Calculated properties

Fe4Y7C9 in C2/m, no. 12 / r2SCAN / stiffness coefficient c11: 260 GPa / stiffness coefficient c12: 54.2 GPa / stiffness coefficient c13: 71.1 GPa / stiffness coefficient c22: 264 GPa / stiffness coefficient c23: 36.0 GPa / stiffness coefficient c33: 214 GPa
InF3 in R-3c, no. 167, (01-15) surface plane, top layer half a layer of In, then F, from the bulk band edges / HSE06 / valence band maximum below the vacuum level: 12.40 eV
Re2Ta3 in I4/mmm, no. 139 / PBEsol / magnetic moment: 0.00 μB per atom
NiCuIn4 in P4/mmm, (101) surface, 10.7 Å film / HSE06 / calculated band gap Eg: 0.00 eV
C9H3BrOS2 in P-1, no. 2 / r2SCAN+rVV10 / effective mass of electrons: 10.00 m_e
BaGeN2 in Cmce, no. 64, electron carriers / r2SCAN+SOC / maximum power factor per unit relaxation time (PF/τ) for Seebeck magnitudes ≥ 100 μV/K at 300 K: 2.4 ×10¹⁰ W/(m K² s) / maximum power factor per unit relaxation time (PF/τ) for Seebeck magnitudes ≥ 100 μV/K at 600 K: 12 ×10¹⁰ W/(m K² s)
Zr3Sc2Ge4 in P21/c, no. 14 / r2SCAN / bulk modulus B0: 112 GPa
ZnCd2Se3 in Imm2, no. 44, Fe(Zn) / r2SCAN+rVV10 with HSE06 band edges / E_ZPL (electron capture, initial charge +1): 0.95 eV / E_rel (e⁻ capture at q = +1): 0.21 eV / mean energy of the phonons coupled to electron capture by a center of charge +1: 23 meV / Huang–Rhys factor (lower bound) for electron capture in the +1 charge state: 9.4 / configuration-coordinate crossing-point barrier for electron capture by the +1 charge state: 0.65 eV / peak photon energy emitted if electron capture by the +1 charge state is radiative: 0.74 eV
SnIn2Au2Pd3 in R3m, no. 160, (11-20) surface plane, 8.8 Å film / HSE06 (remark: doubtful: the cells may differ in a second way, such as a distortion that only some of them made, so their differences needn't come from the stated change) / average DOS within approximately ±0.2 eV of the Fermi level: 0.334 states/eV per atom
Ga2Rh2Ba in Fddd, no. 70 / r2SCAN / Ga 4p PDOS per atom integrated over occupied states: 2.1 / centroid of the occupied Ga 4p PDOS (EF = 0): -2.55 eV
Cu2ZnSiS4 in I-42m / r2SCAN+rVV10 / magnetic moment: 0.00 μB per atom
Zn3Au2CuHfSc2 in Amm2, no. 38 / r2SCAN / D(EF) with spin-orbit interaction: 0.59 per eV per atom
SrIrPdGaSn in P4/nmm / r2SCAN / Ir 5d PDOS per atom integrated over occupied states: 8.2 / centroid of the occupied Ir 5d PDOS (EF = 0): -2.57 eV / Pd 4d PDOS per atom integrated over occupied states: 9.4 / centroid of the occupied Pd 4d PDOS (EF = 0): -3.48 eV / Ga 4s PDOS per atom integrated over occupied states: 1.3 / centroid of the occupied Ga 4s PDOS (EF = 0): -6.34 eV
NiGe in P4/nmm, no. 129 / r2SCAN / bulk modulus B0: 150 GPa
Cu2AgAsS4 in I-42m, no. 121 / r2SCAN+SOC (remark: The undoped crystal's own electrons and holes change the coefficient by 10 μV/K or more up to 10¹⁹ per cm³ at 600 K and up to 10²⁰ at 900 K, and the second set's often at heavier doping and lower temperature too. Those values hang on the gap, and on giving electrons and holes the same relaxation time. r2SCAN usually makes a gap too narrow. HSE06 gives these bands a gap of 1.21 eV) / intrinsic Seebeck coefficient along the a axis at 300 K: -389 μV K⁻¹ / intrinsic Seebeck coefficient along the a axis at 600 K: -113 μV K⁻¹ / intrinsic Seebeck coefficient along the a axis at 900 K: -38 μV K⁻¹ / intrinsic Scc(300 K): -394 μV K⁻¹ / intrinsic Scc(600 K): -88 μV K⁻¹ / intrinsic Scc(900 K): 35 μV K⁻¹
CrCoFr2S4 in Fddd, no. 70 / r2SCAN+rVV10 / magnitude of e²qQ/h at the S site: 7.21 MHz / highest ν_NQR(S): 3.65 MHz
V2MgO6 in C2/m, no. 12, +1.6% biaxial strain in the (001) plane, other dimensions held / r2SCAN (remark: doubtful: this method may have relaxed the cell to another structure than the given one; without LO-TO splitting) / highest Γ-point phonon frequency: 1014 cm-1; vs lab value: unstrained V2MgO6 (C2/m): highest zone-centre phonon = 925 cm⁻¹ (powder, Raman)
MoOBr2I2 in C2/m, no. 12, +0.75% biaxial strain in the (001) plane / LDA (remark: without LO-TO splitting) / highest Γ-point phonon frequency: 528 cm-1
Al2ZnAu4Cu in R-3m, no. 166 / r2SCAN / CIE 1976 lightness: 85 / CIELAB a*: 0.00 / color parameter b*: 0.00 / C*: 0.00
non-crystalline Hf18.18Si18.18O45.45N18.18, Al(Hf), mean over sites / HSE06 (remark: this method failed its lab check in oxides; a learned potential made the glass; the carrier often lies away from the defect) / acceptor ionization energy (1−/0): 0.85 eV / trap depth Ec − Et (1−/0): 3.54 eV
TmAu(111) [Pm-3m]/SrS(100) [Fm-3m] / r2SCAN+rVV10 (remark: this method failed a lab check: work of separation) / interfacial work of separation: 1.10 J/m2
PdCuTlCl5 in C2/c, no. 15 / r2SCAN+U+rVV10 / ρλ figure of merit along the worst transport axis: 221 ×10⁻¹⁶ Ω m²
Ge(111) with a NbNi3 overlayer / r2SCAN with HSE06 band edges (remark: this method failed its lab check) / n-type SBH: 0.51 eV / p-type SBH: 0.14 eV
non-crystalline Si42.86N57.14, Ca(i) / HSE06 (remark: this method failed its lab check in oxides; a learned potential made the glass; the carrier often lies away from the defect) / σ of ε(+2/+1) − E_VBM over sites: 0.44 eV / σ of ε(+1/0) − E_VBM over sites: 0.42 eV / σ of ε(+2/0) − E_VBM over sites: 0.41 eV
Zr2Ni4AlSb in P-3m1 / r2SCAN / shear modulus μ: 75.5 GPa / Young's modulus E: 196 GPa / Poisson's ratio: 0.30 / density: 7.74 g/cc / bulk modulus (K): 159 GPa / A^U: 0.12
BeZnSe2 in I-42d, no. 122 / r2SCAN / effective mass of electrons: 0.31 m_e
AgScTe2 in R3m, no. 160, V(Te)^{0} (6-fold site), 28-atom cell / HSE06 / calculated largest spacing between adjacent energy levels near the Fermi level: 1.546 eV / calculated HOMO-LUMO gap: 1.546 eV
CuRhS2O8 in C2/m, no. 12 / r2SCAN / density: 4.31 g/cc / energy relative to competing phases: 40 meV atom⁻¹ / cohesive energy: 4.30 eV/atom / N(EF): 0.09 per eV per atom
AuSr2As in Fm-3m, no. 225 / r2SCAN / calculated direct gap Eg,dir: 1.133 eV
wurtzite MgTe / Meep, on r2SCAN+rVV10 with the gap of HSE06 / wire-grid polarizer extinction ratio at 193 nm: 24.8 dB / 193 nm transmittance as a wire-grid polarizer: 30 %
CdPrCsSe3 in Cmcm, no. 63 / r2SCAN+rVV10 / occupied Se 4p band center relative to the valence band maximum: -1.45 eV
Cu7YLa8O24 in Pm-3m, no. 221 / r2SCAN+U / atomic volume: 11.9 Å3/atom